First-principles data

orthorhombic AgCd2InS4 (space group Pmn21) by DFT-r2SCAN => G 16 GPa, Young's modulus E 44 GPa
MgHf (space group Pmmn) by DFT-r2SCAN => Fermi-level density of states 0.50 per eV per atom
Na2Ca3PaSe6 (space group C2/m) by r2SCAN+rVV10 shifted to the HSE06 gap => refractive index for 589 nm light polarised parallel to the b-axis 2.29, n (λ = 589 nm, E nearly ⊥ bc) 2.30, refractive index at 589 nm at 8° to the c axis 2.34
monoclinic Ba2Sc2O5 (space group C2/m) by DFT-r2SCAN => lowest optical-branch frequency at the BZ center (negative for an imaginary mode) 83.36 cm^-1, direction-averaged optical dielectric constant 3.858, direction-averaged n(0) 1.964
trigonal Cd6STe5 (space group P3m1) by M06-2X => computed E_g^dir 3.463 eV, median energy of optical transitions 7.585 eV
orthorhombic AuAlTe2 (space group Ibam) by r2SCAN+rVV10 shifted to the HSE06 gap => computed absorption onset energy minus bandgap 0.78 eV, photon energy hν at the 10 per micron onset of direct absorption 2.77 eV, absorption coefficient at 589 nm from direct transitions 0.88 per μm, maximum theoretical PV efficiency for a 0.5-micrometer-thick absorber (direct absorption only) 18.5 %
WSe2 (space group P63/mmc) by HSE06+D3 => computed minimum direct band gap 2.12 eV, computed E_g^SOC 1.13 eV, density 10.00 g/cm^3, decomposition energy (negative if stable) -637 meV atom⁻¹; vs lab value: smallest direct gap = 1.71 eV (2H, 77 K, A exciton transition energy, exciton binding not added), band gap = 1.23 eV, density = 9.2 g/cm³
BaW2O6 (space group C2/m) by DFT-r2SCAN => compression modulus 104 GPa
rhombohedral Rb3K2CuSb2 (space group R-3m) by r2SCAN+rVV10 => E(VB) − E(VB−1) 0.00 eV
monoclinic K3CoBr6 (space group P21/c) by r2SCAN+U+rVV10 => potassium 3p occupation number per atom 6.0, mean energy of the filled potassium 3p states measured from the valence band edge -11.84 eV, cobalt 3d occupation number per atom 7.1, mean energy of the filled cobalt 3d states measured from the valence band edge -4.52 eV, bromine 4p occupation number per atom 5.6, mean energy of the filled bromine 4p states measured from the valence band edge -1.10 eV
orthorhombic CaMgPtIn (space group Cmc21) by DFT-r2SCAN => Mg quadrupolar coupling constant C_Q (absolute value) 4.81 MHz, highest pure quadrupole resonance frequency of magnesium 1.35 MHz, EFG V_zz (In) -5.47 ×10²¹ V/m², quadrupole asymmetry parameter for indium 0.38, In quadrupolar coupling constant C_Q (absolute value) 102 MHz, highest pure quadrupole resonance frequency of indium 16.8 MHz
monoclinic ordered LaMg0.5Zn1.5Pt(010) (space group Cm), terminated by La2MgPt2Zn3 over La2MgPt2Zn3 by DFT-r2SCAN => E_vac − E_F 3.31 eV
NbCuNi6 (space group Cmmm) by PET-OMAD-S (machine-learned potential) => lowest optical-branch frequency at the BZ center (negative for an imaginary mode) 109.6 cm^-1
beta-NaFeO2-type zinc germanium nitride by DFT-r2SCAN => ⟨ε_static⟩ 10.0, mean polar phonon frequency 85 meV, average phonon energy 52 meV
YSc2Sb (space group Cmcm) by r2SCAN+rVV10 => mean Bader charge on yttrium atoms 1.13 e, mean Bader charge on scandium atoms 0.64 e, mean Bader charge on antimony atoms -2.41 e
orthorhombic Y6Bi5Te7 (space group Pmm2) by r2SCAN+rVV10 => root-mean-square band velocity at E_F 6.80 10⁵ m/s, smallest principal plasma frequency 1.29 eV, product of bulk resistivity and mean free path along the most favourable axis 21.7 10⁻¹⁶ Ω m², resistivity times electron mean free path along the axis where the product is largest 134.3 10⁻¹⁶ Ω m², ħω_p (largest principal component) 4.43 eV, ħω_p,max − ħω_p,min 3.15 eV